Simulation summary

We ran r2SCAN on CdBe3SeTe3 [R3m] and found that its ε(0) is 9.6. When RbCdCO3F [P-6c2] is calculated with r2SCAN, the ε(0) is 6.3. We ran PBEsol on α-zinc pyrovanadate (-1.5% uniaxial strain along [001]) and found that its ε(0) is 9.8. In the lab, unstrained Zn2V2O7 (C2/c) shows a static permittivity of 9.67 (polycrystal, microwave dielectric measurement). When Ca2MnO4 [I41/acd] is calculated with PBEsol+U, the ε(0) is 23.6. When WAl6O12 [R-3] is calculated with r2SCAN, the ε(0) is 15.6. When ZnSiO3 [Pnma] is calculated with PBE0, the ε(0) is 19.1. When InZnON [Pmc21] is calculated with r2SCAN, the ε(0) is 13.2. We ran r²SCAN+D4 on AlZn2AgS4 [I-42m] and found that its ε(0) is 8.2. We ran PBEsol on Rb3TaSeTe3 [R3m] and found that its ε(0) is 8.8. When Ca4AsP11 [P1] (+2% biaxial strain in the (100) plane, other dimensions held) is calculated with PBEsol (remark: doubtful), the ε(0) is 22.9. When Sr3GeO5 [P-43m] is calculated with r2SCAN, the ε(0) is 10.5. We ran r2SCAN on SrPdH4 [Immm] (+1.5% shear strain between [001] and [100]) and found that its ε(0) is 11.4. We ran PBEsol on AlInS3 [R3c] (+2% biaxial strain in the (0001) plane) and found that its ε(0) is 19.5. When HfK2BaSe3S [P1] is calculated with PBEsol, the ε(0) is 11.1.